| crystal | symmetry | case | method | remark | result | experiment |
|---|---|---|---|---|---|---|
| Ba6NSe2I3 | C2/m | - | r²SCAN+rVV10 | - | Drude plasma energy ħΩ_p 2.23 eV; rms band velocity at the Fermi level 3.89 ×10⁵ m/s; figure of merit ρ0λ 41.0 ×10⁻¹⁶ Ω m²; plasma frequency along the direction where it is lowest 1.83 eV; ħω_p (max) 2.43 eV; ρ0λ along the best axis 35.6 ×10⁻¹⁶ Ω m² | - |
| EuMoO4 | I41/a | - | r²SCAN+U+rVV10 | - | K0 82 GPa | - |
| Bi25GaO39 | P1 | Si on Ga's site, in the growth that favours it most | r²SCAN with HSE06 band edges | - | formation energy ΔEf with the Fermi level at the center of the bandgap -0.29 eV | - |
| C12H11IN2O | P-1 | - | r²SCAN with spin–orbit coupling | - | valence-band spin-splitting energy 0.00 meV; spin-splitting parameter α of the valence band 0.00 eV Å; spin splitting ΔCB 0.00 meV; conduction-band spin-splitting constant α 0.00 eV Å | - |
| K2PaTaO6 | P4mm | - | r²SCAN shifted to the HSE06 gap | - | refractive index at 589 nm (E ⊥ c) 1.99; refractive index nc at 589 nm 1.98 | - |
| C4H5O3F3 | P-1 | - | r²SCAN+rVV10 | - | effective mass of holes at 11° to the a-axis 2.1 m₀; effective mass of holes at 10° to the ac-plane normal 9.2 m₀; mh at 3° to [001] 21 m₀ | - |
| tugtupite (Na4BeAlSi4O12Cl) | - | - | r²SCAN | signs depend on the cell's orientation | second harmonic generation (SHG) coefficient d14 0.38 pm/V; second harmonic generation (SHG) coefficient d31 0.05 pm/V | - |
| Mg3Al2S6 | R3 | - | AK13 | - | one-third of the trace of the high-frequency dielectric tensor 3.421; directionally averaged long-wavelength refractive index 1.850; birefringence n∥ − n⊥ relative to the optic axis 0.005 | - |
| MgZrInGa intermetallic | Pmmm | - | r²SCAN | - | σ_abs/V for a small spherical nanoparticle in water at λ = 400–700 nm 12 μm²/μm³; σ_abs/V for a small spherical nanoparticle in water at λ = 700–1350 nm 5.9 μm²/μm³ | - |
| RbPoO2(OH) | P-1 | - | r²SCAN | - | shortest O–H distance 0.98 angstrom; shortest Po–O distance 1.97 angstrom; shortest Rb–O distance 2.81 angstrom | - |
| SrAl2 | P4/nmm | - | GGA-PBEsol | - | electrical resistivity at 300 K 48 μΩ cm | - |
| ordered GeTe0.25Se0.75 | Pmn21 | conduction-band electrons | HSE06 with spin–orbit coupling | - | largest ratio of power factor to scattering time at 300 K with a thermopower of at least 100 μV/K in magnitude 7.7 ×10¹⁰ W/(m K² s); largest ratio of power factor to scattering time at 600 K with a thermopower of at least 100 μV/K in magnitude 41 ×10¹⁰ W/(m K² s) | - |
| CuGaTeS | I-42d | random alloy | r²SCAN+rVV10 | - | mixing energy per atom (ΔE_mix) 53.9 meV atom⁻¹; ΔH_mix/[x(1 − x)] 0.431 eV per shared site; density 5.44 g/cm^3; unit-cell volume increase over the Vegard value 0.0 % | - |
| Sc3Zn2Al intermetallic | P4/mmm | - | r²SCAN | - | principal component of the electric field gradient at the zinc site 0.60 ×10²¹ V/m²; Zn-site field-gradient asymmetry parameter 0.00; Zn quadrupolar coupling constant CQ (absolute value) 1.77 MHz; highest NQR transition frequency for Zn 0.530 MHz; principal component of the electric field gradient at the aluminum site -0.79 ×10²¹ V/m²; Al-site field-gradient asymmetry parameter 0.00 | - |
| P41212 TeO2(100) on Pnma GeSe(100) | - | - | r²SCAN+rVV10 with HSE06 band edges | - | VBO (TeO2 − GeSe) -1.41 eV; CBO (TeO2 − GeSe) 1.38 eV | - |
| CsHoCdTe3 | Cmcm | Cd vacancy | HSE | further charges may be stable; 4f levels left out | charge-state transition level (0/-2) referenced to the VBM 0.69 eV; charge-state transition level (0/-2) under the CBM 1.50 eV | - |
| Co6NiCu3 | P3m1 | - | MS-B86bl | - | DOS near EF (about ±0.4 eV) 0.716 states/eV per atom; spin polarisation near the Fermi level -56.38 %; largest local magnetic moment (spin contribution) 1.785 μB | - |
| alpha-Li2IrO3 | C2/m | - | r²SCAN | - | μ_spin(Ir) 0.48 μB | ordered moment 0.4 μB (for Ir, 5.9 K, neutron powder diffraction) |
| CaRhSn intermetallic | P-62m | - | r²SCAN | - | average volume per atom 21 Å3/atom | - |
| Ba3ThSe7 | Imm2 | on the r2SCAN+rVV10 structure | PBEsol-1/2 | - | theoretical electronic band gap 1.0 eV | - |
| MgSnBi2 intermetallic | I-42d | (1 1 6) facet | r²SCAN+rVV10 | - | specific surface energy 0.5 J/m² | - |
| Er2NCl3 | C2/m | - | r²SCAN+rVV10 | - | CBM effective mass 1.40 m₀ | - |
| UTeI | Pmmn | - | r²SCAN+rVV10 | - | CBM effective mass 0.68 m₀ | - |
| Ti4RuRh | P4/mmm | - | OFR2 | - | theoretical electronic band gap 0.0 eV | - |
| HgZn2S3 (mercury zinc sulfide) | Fdd2 | Al substituting for Zn, crystallographic site 8a located at 0, 0, 1.0 | HSE | - | charge-state transition level (+1/0) referenced to the VBM 2.09 eV; charge-state transition level (+1/0) under the CBM 0.02 eV | - |
| BiMoO4F | C2/m | - | r²SCAN | - | highest polar LO phonon frequency 980 1/cm | - |
| Zn3InO4 (zinc indium oxide) | I-42m | - | HSE | - | DOS near EF (about ±0.2 eV) 0.115 states/eV per atom | - |
| antifluorite Li2Se | - | (1 1 0) facet, outermost layer Li2Se, subsurface Li2Se | r²SCAN | - | specific surface energy 0.5 J/m² | - |
| Ir5Pt intermetallic | P4/mmm | - | r²SCAN | - | average Ir Bader charge 0.03 e; average Pt Bader charge -0.13 e | - |
| Rb2RhO4 (rubidium rhodium oxide) | C2/m | - | r²SCAN | - | number of electrons in occupied 4p states per Rb atom 6.0; DOS-weighted average of E − E_VBM over occupied Rb 4p states -10.37 eV; number of electrons in occupied 4d states per Rh atom 6.5; DOS-weighted average of E − E_VBM over occupied Rh 4d states -5.81 eV; number of electrons in occupied 2p states per O atom 4.8; DOS-weighted average of E − E_VBM over occupied O 2p states -3.53 eV | - |
| KMoO2(AsO4) | Pnma | - | r²SCAN | - | energy above the convex hull 0.0 meV atom⁻¹; cohesive energy 4.82 eV atom⁻¹; density 4.08 g/cm^3 | - |
| NbNi4 intermetallic | I4/m | - | MACE-MPA-0 (machine-learned potential) | - | minimum optical phonon frequency ω_min at the Γ point (imaginary modes negative) 157.4 1/cm | - |